DFT results

cadmium(II) selenide (CdSe) (P6₃/mmc, no. 194) by r²SCAN -> calculated band gap E_g 0.51 eV [expt.: CdSe (hexagonal, P63mc): band gap = 1.74 eV]
Tm₂SmNa₃Se₆ (C2/m, no. 12) by HSE (remark: 4f levels left out) -> calculated band gap E_g 2.63 eV
RbLiU2S5 (I4/mcm) by HSE -> calculated band gap E_g 1.88 eV
AlGa₃P₂Sb₂ (Cmm2, no. 35) by MGGAC -> calculated band gap E_g 1.17 eV
tetragonal strontium dicarbide by vdW-DF2 -> calculated band gap E_g 1.99 eV
Al₂Pt₂Ca (P4/nmm, no. 129) by r²SCAN -> calculated band gap E_g 0.00 eV
Ga₂FeZr₆ (P6̄2m, no. 189) by r²SCAN -> calculated band gap E_g 0.00 eV
TlBiAg₂Se₄ (C2/m, no. 12) by HSE -> calculated band gap E_g 0.00 eV
Al₃RuNb₂ (R3̄m, no. 166) by LAK -> calculated band gap E_g 0.00 eV
antiperovskite Sr₃NSb (Pm3̄m, no. 221), (001) in-plane biaxial strain of -3% by HSE12s -> calculated band gap E_g 0.70 eV [expt.: Sr3NSb (Pm-3m): optical gap = 1.15 eV (at an unstated temperature, by diffuse reflectance, on a powder)]
MnMgB₂₄C₄ (Imm2, no. 44) by HSE -> calculated band gap E_g 2.49 eV
Rb₃Cs₂AtO₆ (C2/m, no. 12) by HSE -> calculated band gap E_g 2.61 eV